{"formula": "monoclinic CsO3Cl", "sg": "#11", "xc": "PBEsol", "bulk elastic modulus [GPa]": 11}
{"formula": "tetragonal BSi2As", "sg": "#122", "case": "+0.5% biaxial strain in the (100) plane", "xc": "MACE-MPA-0 (machine-learned potential)", "remark": "without LO-TO splitting", "highest Γ-point phonon frequency [cm^-1]": 420}
{"formula": "cubic NbNpRb2O6", "sg": "#225", "xc": "r2SCAN", "valence-band separation E_v1 − E_v2 within the VBM spin channel [eV]": 0.66}
{"formula": "rhombohedral CrSiSe3", "sg": "#148", "case": "at 600 K", "xc": "r2SCAN+rVV10", "phonon frequency below which 50% of the heat is carried [cm^-1]": 54, "phonon frequency below which 90% of the heat is carried [cm^-1]": 99}
{"formula": "cubic Ir4ZrMg3", "sg": "#229", "xc": "r2SCAN", "average Bader charge of Mg [e]": 1.62, "average Bader charge of Zr [e]": 1.74, "average Bader charge of Ir [e]": -1.65}
{"formula": "trigonal MoTl2F6", "sg": "#164", "xc": "r2SCAN+U", "in-plane electron effective mass m*_ab [m_e]": 17, "electron effective mass m_e* along the c direction [m_e]": 5.6}
{"formula": "CaCu5-type Cu5La", "lab value": "Debye temperature 258.9 K (Haucke compound, polycrystal, calorimetric, low-temperature calorimetry)", "xc": "r2SCAN", "remark": "metallic, and in good metals electrons carry most of the heat", "electron thermal conductivity k_e at 300 K (WF law) [W m⁻¹ K⁻¹]": 32, "B/G": 3.52, "longitudinal sound velocity [km/s]": 4.28, "shear-wave speed c_s [km/s]": 1.95, "mean acoustic wave velocity [km/s]": 2.19, "θ_D [K]": 262, "lower limit of lattice thermal conductivity [W m⁻¹ K⁻¹]": 0.73}
{"formula": "a-Si–Se (38 at.% Si and 62 at.% Se)", "xc": "r2SCAN+rVV10", "remark": "a learned potential made the glass", "ρ [g cm⁻³]": 3.198, "Young's modulus E [GPa]": 15.847, "average coordination number": 2.760, "mean bond length ⟨d⟩ [angstrom]": 2.297, "energy of formation from the elements [eV/atom]": -0.363}
{"formula": "trigonal CoAcSeO6", "sg": "#149", "xc": "r2SCAN+U", "E_above_hull [meV atom⁻¹]": 46, "mass density [g cm⁻³]": 6.74, "energy of formation including the spin-orbit interaction [eV/atom]": -1.848}
{"formula": "tetragonal Zn3CdO4", "sg": "#115", "case": "+1% uniaxial strain along [001]", "xc": "HSE06", "remark": "without LO-TO splitting", "highest Γ-point phonon frequency [cm^-1]": 551}
{"formula": "orthorhombic Ta3TiSi2", "sg": "#42", "case": "+1% biaxial strain in the (001) plane", "xc": "HSE06", "lowest q = 0 optical phonon frequency ν_opt (minus sign if imaginary) [cm^-1]": 111.1}
{"formula": "tetragonal MnMg3O4", "sg": "#139", "xc": "r2SCAN+U", "bulk elastic modulus [GPa]": 163}
{"formula": "trigonal Bi3YLa2", "sg": "#164", "xc": "r2SCAN+rVV10", "CIE L*": 69, "a*": 0.00, "CIELAB b*": -1, "CIELAB chroma C*": 1}
{"formula": "monoclinic Zr3Ca2O8", "sg": "#12", "xc": "r2SCAN", "r2SCAN-BTE phonon thermal conductivity at 600 K, maximised over all directions [W m⁻¹ K⁻¹]": 3.78}
{"formula": "orthorhombic In2Zn4YLaMg2", "sg": "#21", "xc": "PET-OMat-S (machine-learned potential)", "E_form [eV/atom]": -0.33}
{"formula": "Yb4Rh7Ge6", "sg": "Im-3m", "xc": "r2SCAN", "principal EFG component V_zz at the Ge site [×10²¹ V/m²]": 4.17, "Ge quadrupolar asymmetry parameter η_Q": 0.04, "Ge NQCC (absolute value) [MHz]": 19.8, "highest pure quadrupole resonance frequency of germanium [MHz]": 3.29}
{"formula": "tetragonal BeCdS2", "sg": "#122", "case": "at 300 K", "xc": "r2SCAN", "frequency ω at which the normalized cumulative κ_L of 100 nm grains reaches 50% [cm^-1]": 57, "frequency ω at which the normalized cumulative κ_L of 100 nm grains reaches 90% [cm^-1]": 220}
{"formula": "tetragonal InRhV", "sg": "#129", "xc": "optPBE-vdW", "remark": "doubtful", "mean density of states in a window of roughly ±0.4 eV centred on E_F [states/eV per atom]": 0.816}
{"formula": "tetragonal Ag4Mg3Ca", "sg": "#123", "xc": "r2SCAN", "average Bader charge of Ca [e]": 1.35, "average Bader charge of Mg [e]": 1.50, "average Bader charge of Ag [e]": -1.46}
{"formula": "tetragonal ZrAs2Se", "sg": "#99", "xc": "r2SCAN+rVV10", "average Bader charge of Zr [e]": 1.79, "average Bader charge of As [e]": -0.34, "average Bader charge of Se [e]": -1.11}
{"formula": "hexagonal Cu2YSi", "sg": "#194", "xc": "PET-MAD-S 1.6 (machine-learned potential)", "atomic volume [Å^3/atom]": 16.4}
{"formula": "cubic In2MgCa", "sg": "#225", "xc": "r2SCAN", "DOS at E_F [per eV per atom]": 0.28}
{"formula": "RhP", "sg": "Pnma", "xc": "r2SCAN", "CIE L*": 73, "a*": -2, "CIELAB b*": -4, "CIELAB chroma C*": 5}
{"formula": "Ba2CuNpS5", "sg": "Cmc21", "xc": "r2SCAN+rVV10", "VBM-referenced center of mass of the occupied Np 5f partial DOS [eV]": -1.17, "S 3p PDOS per atom integrated over occupied states": 4.9, "VBM-referenced center of mass of the occupied S 3p partial DOS [eV]": -2.35}
{"formula": "C15 V2Ta", "sg": "#227", "lab value": "volume 15.29 Å³/atom (diffraction)", "xc": "PBEsol", "atomic volume [Å^3/atom]": 14.6}
{"formula": "HfRhBi", "sg": "F-43m", "xc": "r2SCAN", "energy separation between the two highest valence bands [eV]": 0.00}
{"formula": "monoclinic ZrSrGeO5", "sg": "#15", "case": "holes", "xc": "HSE06 + SOC", "thermopower S with 1e+18 carriers/cm³ at 600 K [μV K⁻¹]": 752, "thermopower S with 1e+19 carriers/cm³ at 600 K [μV K⁻¹]": 554, "thermopower S with 1e+20 carriers/cm³ at 600 K [μV K⁻¹]": 355, "thermopower S with 1e+21 carriers/cm³ at 600 K [μV K⁻¹]": 158}
{"formula": "orthorhombic potassium plumbate", "sg": "#36", "xc": "r2SCAN", "bandgap pressure coefficient α_P [meV/GPa]": 31.9, "computed change in band gap per unit volumetric strain [eV]": -1.39, "computed slope of the minimum direct gap vs. ln(V/V_0) [eV]": -1.39, "bulk modulus B [GPa]": 43.5}
{"formula": "tetragonal Pd15CrSb4", "sg": "#123", "xc": "r2SCAN", "bandgap calculated with spin–orbit coupling (SOC) [eV]": 0.00}
{"formula": "monoclinic CsP2IO8", "sg": "#12", "xc": "r2SCAN", "principal EFG component V_zz at the Cs site [×10²¹ V/m²]": -5.80, "Cs quadrupolar asymmetry parameter η_Q": 0.54, "Cs NQCC (absolute value) [MHz]": 0.481, "highest pure quadrupole resonance frequency of cesium [MHz]": 0.100, "principal EFG component V_zz at the P site [×10²¹ V/m²]": -5.36, "P quadrupolar asymmetry parameter η_Q": 0.09}
{"formula": "Mg(0001) on TiSi-ended Ti5Si3(0001) (Mn5Si3 structure)", "xc": "r2SCAN+rVV10", "interfacial cleavage energy [J/m2]": 1.86, "interfacial work of adhesion (bounded above by 2γ of the metal) [J/m2]": 1.33, "equilibrium wetting angle θ_eq [degrees]": 0, "interface spacing [angstrom]": 2.15}
{"formula": "tetragonal AuPt2Sc2", "sg": "#127", "xc": "r2SCAN", "reflectance at 450 nm [%]": 46, "reflectance at 550 nm [%]": 49, "reflectance at 633 nm [%]": 56, "reflectance at 650 nm [%]": 56}